Simulation summary

When CaGeS2 (Pmn2_1) is calculated with DFT-r2SCAN, the formation energy is -1.29 eV per atom. We ran r2SCAN with HSE06 band edges on an O self-interstitial in Zn4V2O9 (P2_1) and found that its transition level above valence band (+1/0) is 0.80 eV, its transition level below conduction band (+1/0) is 3.19 eV, its transition level above valence band (0/-1) is 2.30 eV, its transition level below conduction band (0/-1) is 1.70 eV, its transition level above valence band (-1/-2) is 2.30 eV and its transition level below conduction band (-1/-2) is 1.69 eV. When LiAcTh2N4 (Cmcm) is calculated with r2SCAN shifted to the HSE06 gap + SOC, the refractive index at 589 nm (along a) is 2.93, the refractive index at 589 nm (along b) is 2.89 and the refractive index at 589 nm (along c) is 2.69. When the (10-10) surface of Y6Pt7Cu (R-3) is calculated with DFT-r2SCAN, the surface energy is 1.25 J/m². We ran DFT-r2SCAN on CaTiN2 (Pmmn) and found that its mean electron effective mass is 0.36 electron masses. We ran r2SCAN+rVV10 on BaSb2Se4 (Cmcm) and found that its distance to the next valence band is 0.24 eV. When ZrTi2Ru (Immm) is calculated with DFT-r2SCAN, the mean Bader basin volume (Zr) is 16.4 Å³, the mean Bader basin volume (Ti) is 13.8 Å³ and the mean Bader basin volume (Ru) is 24.9 Å³. When the (11-22) surface plane of low-temperature phase manganese bismuth (P6_3/mmc) (half a layer of Mn termination above Bi) is calculated with DFT-r2SCAN, the moment within spheres of topmost atoms (Mn) is 3.85 μB. We ran DFT-r2SCAN on CoNi4Zn5 (P4/mmm) and found that its states at the Fermi level per eV per atom of its element (Co 3d) is 0.51, its states at the Fermi level per eV per atom of its element (Ni 3d) is 0.33 and its states at the Fermi level per eV per atom of its element (Zn 3d) is 0.010. When EuZn3In (I4mm) is calculated with DFT-HSE06, the calculated band gap is 0.00 eV. When hole transport in ZrPN3 (C2/c) is calculated with HSE06 + SOC, the Seebeck coefficient at 300 K (doping 1e+18 per cm³) is 558 μV/K, the Seebeck coefficient at 300 K (doping 1e+19 per cm³) is 361 μV/K, the Seebeck coefficient at 300 K (doping 1e+20 per cm³) is 178 μV/K and the Seebeck coefficient at 300 K (doping 1e+21 per cm³) is 51 μV/K. When Zr5SnP2 (I4/mcm) is calculated with DFT-r2SCAN, the formation energy is -1.10 eV per atom. We ran r2SCAN+rVV10 with HSE06 band edges on P42/mnm MgF2(101) on Pmc21 AlInN2(110) [wurtzite (10-10)] and found that its valence offset (film less substrate) is -4.56 eV and its conduction offset (film less substrate) is 2.56 eV. When CsCl-type ThBi is calculated with DFT-r2SCAN (remark: the magnetic order is undecided), the largest atomic moment is 0.40 μB, the magnetisation is 0.15 T, the size of the spin polarisation at Fermi level is 3 % and the lead of parallel spins over the best other order is 2.4 meV per magnetic atom. When hole transport in C40 chromium disilicide (P6_222) is calculated with HSE06 + SOC, the Seebeck coefficient at 600 K (doping 1e+18 per cm³) is 723 μV/K, the Seebeck coefficient at 600 K (doping 1e+19 per cm³) is 524 μV/K, the Seebeck coefficient at 600 K (doping 1e+20 per cm³) is 329 μV/K and the Seebeck coefficient at 600 K (doping 1e+21 per cm³) is 153 μV/K. We ran DFT-r2SCAN on the O 1s core level of cubic Sc2O3 (Ia-3) (reference: IrO2, in space group 136) and found that its binding energy from the valence band top is 527.60 eV, its binding energy shift is -2.40 eV, its initial state part of the shift is -4.00 eV and its screening part of the shift is 1.60 eV. When LaPdAlN (P4/nmm) is calculated with DFT-r2SCAN, the formation energy is -1.20 eV per atom. When VNi2Al (P4/mmm) (+2% biaxial strain in the (001) plane) is calculated with DFT-r2SCAN, the volume is 11.8 Å³ per atom. When C14H12N2O6 (P2_1/c) is calculated with r2SCAN+rVV10, the electrons per atom (filled shells, N 2p) is 1.9 and the band centre from the valence band top (filled shells, N 2p) is -7.61 eV. We ran WC on elpasolite Cs2NaInBr6 and found that its mean electron effective mass is 0.31 electron masses. When θ-alumina is calculated with DFT-HSE06, the calculated least direct gap is 6.88 eV and the calculated band gap with spin-orbit coupling is 6.57 eV. Experimentally, it has a band gap of 7.4 eV (θ). Experimentally, Al2O3 (R-3c) has a band gap of 8.8 eV. We ran r2SCAN+DMFT at 600 K with J = 1.1 eV and a fixed double counting, paramagnetic, with an assumed rate for phonons on Zr2Mn3Ni (R-3m) (j: 1.1, double counting: fixed, bands: r2scan, kelvin: 600) and found that its paramagnet's resistivity at 600 K by DMFT is 135 μΩ cm and its paramagnet's Seebeck coefficient at 600 K by DMFT is -1 μV/K. We ran DFT-HSE06 on In3BN4 (Imm2) (remark: doubtful: the result may have an error that comes from the set-up or the analysis) and found that its mean distance from the In site to its first shell of neighbours is 2.189 Å. When Mg4IrAg2 (R-3m) is calculated with DFT-r2SCAN, the elastic constant (C11) is 122 GPa, the elastic constant (C12) is 57.5 GPa, the elastic constant (C13) is 43.6 GPa, the elastic constant (C33) is 111 GPa, the elastic constant (C44) is 28.2 GPa and the elastic constant (C14) is -4.0 GPa. When yttrium orthoaluminate (Imma) (-3% uniaxial strain along [100], other dimensions held) is calculated with DFT-PBEsol, the static dielectric constant is 18.6. In experiments on unstrained YAlO3 (Pnma), the static permittivity is 16 (300 K, at 10 GHz). When GaAs/Hg0.0625Zn0.9375Se on GaAs(110) is calculated with HSE06 + SOC (remark: this method failed a lab check: barrier for electrons), the electron barrier from the first layer into the second is -0.035 eV. We ran DFT-r2SCAN on RbGaH2AsO4F3 (C2/c) and found that its bulk over shear modulus is 1.79, its longitudinal sound speed is 3.78 km/s, its transverse sound speed is 2.14 km/s, its mean sound speed is 2.38 km/s, its Debye temperature is 298 K and its minimum lattice thermal conductivity is 0.80 W/(m K). We ran r2SCAN+rVV10 on Al2SiTe (I-42d) (at 300 K) and found that its frequency below which heat is carried (50%) is 42 cm-1 and its frequency below which heat is carried (90%) is 93 cm-1. We ran revPBE+D3 on zinc-blende aluminum arsenide and found that its formation energy is -0.36 eV per atom. Experiment gives it a formation enthalpy of -27.8 kcal/mol, or -0.603 eV/atom (298 K). When electron transport in C6H4AgN5 (P-1) is calculated with r2SCAN + SOC (remark: The electrons are so heavy that they may hop rather than move in bands, which the calculation assumes), the Seebeck coefficient at 600 K (doping 1e+18 per cm³) is -748 μV/K, the Seebeck coefficient at 600 K (doping 1e+19 per cm³) is -550 μV/K, the Seebeck coefficient at 600 K (doping 1e+20 per cm³) is -351 μV/K and the Seebeck coefficient at 600 K (doping 1e+21 per cm³) is -147 μV/K. When Ca3Cu3(PO4)4 (P2_1/c) is calculated with r2SCAN+U, the other spins edge below the valence band top is 0.08 eV and the other spins edge above the conduction band bottom is 0.04 eV. When LiBaGe2 (Pnma) is calculated with HSE06 + SOC, the undoped conductivity over relaxation time (300 K) is 190 ×10¹⁸ per Ω m s, the undoped conductivity over relaxation time (600 K) is 190 ×10¹⁸ per Ω m s and the undoped conductivity over relaxation time (900 K) is 190 ×10¹⁸ per Ω m s.